| Compound | Space group | Case | measured | Functional | Result |
|---|---|---|---|---|---|
| orthorhombic HfLu2O4S | Cmc2_1 | - | - | PBEsol | thermal pressure coefficient at 300 K (PBEsol) 3.26 MPa/K |
| cubic cadmium sulphide | F-43m | +1% (111) biaxial strain | unstrained CdS (F-43m): volume 24.81 Å³/atom (diffraction) | LDA | volume 25 Å^3/atom |
| rhombohedral La4Ca3Ba9Sb12 | R3 | temperature: 300 | - | Boltzmann equation in PET-MAD, on a structure that the potential relaxed and DFT didn't | Tr(κL)/3 at 300 K (BTE, ML interatomic potential) 0.72 W/(m K); lattice thermal conductivity along the most conductive direction at 300 K from the Boltzmann transport equation with a machine-learned potential 0.79 W/(m K); smallest eigenvalue of κ_lat (ML potential, phonon BTE, T = 300 K) 0.68 W/(m K); anisotropy factor κ_lat(max)/κ_lat(min) at T = 300 K from the BTE with MLIP force constants 1.16; average isotopically pure lattice thermal conductivity at 300 K (BTE, machine-learning potential) 0.72 W/(m K); mean relative phonon linewidth at 300 K (BTE, machine-learning potential) 2.2 % |
| rhombohedral ordered Mg0.5Zn0.5O | R-3m | neutral F interstitial (F_i), supercell of 28 atoms | - | r2SCAN | net μ_spin per cell 1 μ_B; highest spin moment of any atom 0.449 μ_B |